Computed values

At the DFT (PBEsol) level, wurtzite SiGe [P63mc] (remark: without LO-TO splitting) shows a highest phonon wavenumber at q = 0 (without LO–TO splitting) of 404 cm⁻¹. In the lab, Si0.5Ge0.5 (diamond-type random alloy, Fd-3m) shows a highest zone-centre phonon of 490 cm⁻¹ (film, 300 K, Raman scattering). According to HSE06 + spin-orbit coupling, electron transport in ordered Mg0.25Hg0.25Zn0.5S [I-42m, #121] has a thermopower at 300 K for a doping level of 1e+18 cm⁻³ of -297 uV/K, a thermopower at 300 K for a doping level of 1e+19 cm⁻³ of -123 uV/K and a thermopower at 300 K for a doping level of 1e+20 cm⁻³ of -33 uV/K. At the DFT (PBEsol) level, Co3Si [Pmmn, #59] shows an enthalpy of formation of -0.32 eV atom⁻¹. At the DFT (r2SCAN) level, Ni6RhPd [P4/mmm] shows a log-log slope of magnetic moment versus volume of 0.50 and a bulk modulus of 214 GPa. According to DFT (r2SCAN), Cd_Mg in YbMgSi [Pnma, #62] (1 of 8 replaced) (remark: doubtful) has an a of 7.237 Å, a b of 4.332 Å and a lattice parameter c of 8.316 Å. At the r²SCAN+U level, Mg10FeO11 [P-1] shows a Pugh's ratio B/G of 1.33, a vl of 9.37 km/s, a shear wave velocity of 5.74 km/s, a mean sound velocity vm of 6.33 km/s, a Debye temperature TD of 894 K and a theoretical minimum κL of 2.6 W/mK. According to DFT (r2SCAN), ZrPdZn [Cmcm, #63] has a plasma frequency ωp of 3.88 eV, a square root of the mean-square Fermi velocity of 4.02 ×10⁵ m/s, a product of resistivity and mean free path of 14.6 ×10⁻¹⁶ Ω m², a lowest Drude plasma frequency of 3.63 eV, a maximum Drude plasma frequency of 4.20 eV and a resistivity scaling figure of merit ρλ for the best axis of 13.3 ×10⁻¹⁶ Ω m². According to DFT (r2SCAN), Ga_Al in Al25O62.5Si12.5 glass (mean over sites, Fermi level at the valence band's top, against α-Ga and fcc Al) (remark: the same calculation in HSE06 failed its lab check; a learned potential made the glass) has a formation energy for q = +1 of 3.15 eV, a formation energy for q = 0 of 2.99 eV, a formation energy for q = -1 of 7.17 eV and a formation energy for q = -2 of 10.59 eV. According to DFT (PBEsol), Os4GaSi3 [P4/mmm, #123] has an enthalpy of formation of -0.32 eV atom⁻¹. At the r²SCAN0 level, zincblende AlAs shows an elastic modulus C33 of 124 GPa, an elastic modulus C44 of 61.3 GPa and an elastic modulus C66 of 61.3 GPa. In the lab, it shows a C44 of 59 GPa. According to DFT (r2SCAN), a (26-1)-oriented surface of Ta2Ni7 [C2/m, #12] (non-spin-polarized) has a vacuum work function of 4.34 eV. According to rVV10, C16H10ZnN4O2 [P-1, #2] (pressure: 4 GPa) has a theoretical band gap Eg of 2.14 eV.